DFT results

Crystal; Symmetry; System; Theory; Remark; Result; observed
Ti2FeIr; P4/mmm, tetragonal; -; r2SCAN; -; "magnetisation μ_0M 0.17 T; degree of spin polarisation at the Fermi energy 45 %"; -
Cs2SrPu2O7; I4/mmm, tetragonal; -; r2SCAN; -; calculated band-gap energy 0.94 eV; -
NiPdPt2; P4/mmm; -; r2SCAN; -; "magnetisation μ_0M 0.43 T; degree of spin polarisation at the Fermi energy -44 %"; -
amorphous As35In17Se48; -; -; r2SCAN+rVV10; a learned potential made the glass; material density 5.00 g/cm3; -
L12 ScPd3; Pm-3m; -; PBEsol; -; "D_calc 9.866 g/cm3; mean NN distance 2.788 Å; a-axis length 3.943 Å; mean Sc-site bond distance (CN = 12) 2.788 Å"; a = 3.982 Å (diffraction)
K2Cu2PdCl6; C2/m, monoclinic; -; r2SCAN+rVV10; -; "average QTAIM charge of K 0.87 e; average QTAIM charge of Cu 0.64 e; average QTAIM charge of Pd 0.58 e; average QTAIM charge of Cl -0.60 e"; -
TiFe4Ir; F-43m; -; r2SCAN; -; "site-resolved magnetic moment (Ti) -0.81 μ_B; site-resolved magnetic moment (Fe) 2.70 μ_B; site-resolved magnetic moment (Ir) 0.80 μ_B"; -
ordered In0.5Ga0.5N; I-42d, tetragonal; interstitial N (N_{i}); r2SCAN with HSE06 band edges; further charges may be stable; "no-phonon line energy for electron trapping by the defect in charge state +2 0.93 eV; Franck–Condon shift for electron capture at charge +2 0.58 eV"; -